Calculated properties

r2SCAN gives W2MnB2 (No. 127) a ρλ along the worst axis of 17.5 ×10⁻¹⁶ Ω m². r2SCAN gives GdCoSi2 (No. 63) a stiffness matrix element C44 of 82.1 GPa, a stiffness matrix element C55 of 52.6 GPa and a stiffness matrix element C66 of 74.8 GPa. r²SCAN+rVV10 gives K3NdHo2Te6 (No. 12) (remark: 4f levels left out) an energy above the convex hull of 3 meV atom⁻¹, a ρ_calc of 5.32 g/cm3 and a formation energy per atom including spin-orbit coupling of -1.640 eV atom⁻¹. AM05 predicts that Cs2SeCl4Br2 (No. 139) has an ε_∞ (isotropic average) of 3.596, a direction-averaged n(0) of 1.896 and a signed birefringence (n_ε − n_ω) of 0.104. As measured, CuGaSe2 (I-42d) at ambient pressure has a highest zone-centre phonon of 257 cm⁻¹ (polarised infrared reflectivity). r2SCAN predicts that chalcopyrite CuGaSe2 (I-42d) (at 2 GPa) (remark: without LO-TO splitting) has a highest phonon wavenumber at q = 0 (without LO–TO splitting) of 255 1/cm. r²SCAN+rVV10 gives a (010)-oriented surface of Ba2P7Br (No. 11) (terminated by a half layer of P over P, Ba2P3Br, P, 2 P and P, from the bulk band edges) a CBM depth below vacuum of 3.2 eV. r2SCAN predicts that PaTeClO6 (No. 74) has an electron density-of-states effective mass of 1.6 m_0, an electron effective density of states (Nc) at 300 K of 4.9e+19 per cm³, an energy difference between the first and second conduction bands of 0.52 eV, a hole effective mass m_p* of 4.7 m_0, a valence-band density-of-states effective mass of 8.2 m_0 and an effective density of states at the valence band edge at 300 K of 5.9e+20 per cm³. r2SCAN predicts that ScHfIr4Si2 (No. 38) has a Sc-3d N(E_F) per eV per Sc atom of 0.45, a Hf-5d N(E_F) per eV per Hf atom of 0.51, an Ir-5d N(E_F) per eV per Ir atom of 0.64 and a Si-3p N(E_F) per eV per Si atom of 0.19. r2SCAN gives the (100) surface of Pt2GaSn (P21/m) (ending in 2 Pt over Sn) a work function of 4.7 eV. r2SCAN predicts that Sc3Ru3Ge2Si (No. 189) has an interband ε_2 at 0.5 eV of 2.6, an interband ε_2 at 0.75 eV of 5.7, an interband ε_2 at 1 eV of 28, an interband ε_2 at 1.25 eV of 21, an interband ε_2 at 1.5 eV of 22 and an interband ε_2 at 2 eV of 22. r²SCAN+rVV10 gives amorphous In41Sn23Ga19W17 oxide (remark: a learned potential made the glass) an electronic dielectric constant ε_el of 4.19 and a static dielectric constant ε_0 of 15.5. r²SCAN+rVV10 shifted to the HSE06 gap gives BaAg2SiTe2S2 (No. 5) a b-axis refractive index at 589 nm of 2.83, a n(589 nm) at 29° from the a axis of 2.90 and a RI at 589 nm (12° from the c axis) of 3.07. r2SCAN predicts that Ba2Pt3O8 (No. 166) has an energy above the convex hull of 60 meV atom⁻¹, a cohesive energy per atom of 4.79 eV atom⁻¹, a ρ_calc of 8.10 g/cm3 and a formation energy per atom including spin-orbit coupling of -1.444 eV atom⁻¹. r2SCAN predicts that Li3CuO3 (No. 136) (at a temperature of 300 K) has a phonon thermal conductivity along the a axis of 6.4 W/m·K, a lattice contribution to the b-axis thermal conductivity of 6.4 W/m·K and a κ_lat (c axis) of 5.2 W/m·K. r²SCAN+rVV10 with HSE06 band edges predicts that the Au (001)–BaF2 (111) interface has an electron injection barrier of 4.35 eV. r2SCAN gives BaMg2In4Al (R-3m) a Bader volume averaged over Ba sites of 31.3 Å^3, a Bader volume averaged over Mg sites of 10.2 Å^3, a Bader volume averaged over In sites of 36.7 Å^3 and a Bader volume averaged over Al sites of 19.6 Å^3. HSE06 with spin–orbit coupling predicts that negative charge carriers (e⁻) in Al6Ge5 (No. 167) has a thermoelectric power at 900 K and a carrier density of 1e+18 cm⁻³ of -342 μV/K, a thermoelectric power at 900 K and a carrier density of 1e+19 cm⁻³ of -492 μV/K, a thermoelectric power at 900 K and a carrier density of 1e+20 cm⁻³ of -310 μV/K and a thermoelectric power at 900 K and a carrier density of 1e+21 cm⁻³ of -132 μV/K. HSE06 gives C12H9ClMnN8 (P-1) a calculated E_g (direct) of 1.83 eV. r²SCAN+rVV10 predicts that Y8SbP3Te4 (No. 166) has a first-neighbor distance r(Y–P) of 2.81 Å, a first-neighbor distance r(Y–Sb) of 2.96 Å and a first-neighbor distance r(Y–Te) of 3.03 Å. r²SCAN+U gives Ce3CCl5 (No. 15) a volume of 27 A^3/atom. r2SCAN gives a neutral vacant Sr site in Sr2Sc2(B2O5)(BO3)2 (No. 2) (strontium chemical potential at its upper limit) a formation energy before geometry optimization of 11.18 eV and a change in net magnetic moment of 2 μB. r2SCAN gives Mn2WSe4 (No. 1) a stiffness matrix element C11 of 89.8 GPa, a stiffness matrix element C12 of 13.7 GPa, a stiffness matrix element C13 of 4.6 GPa, a stiffness matrix element C22 of 83.5 GPa, a stiffness matrix element C23 of 8.3 GPa and a stiffness matrix element C33 of 82.4 GPa. r²SCAN+U predicts that CrP4O12 (No. 4) has an onset of opposite-spin states below the top of the valence band of 0.23 eV and a spin splitting between the conduction band edges of 2.22 eV. r2SCAN gives IrZn3 (No. 194) a plasma energy of 6.06 eV, a root-mean-square Fermi velocity of 7.65 ×10⁵ m/s, a ρ_0λ product of 10.7 ×10⁻¹⁶ Ω m², a ħω_p,min of 5.53 eV, a plasma frequency along the direction where it is highest of 7.01 eV and a resistivity scaling figure of merit ρλ for the best axis of 8.24 ×10⁻¹⁶ Ω m².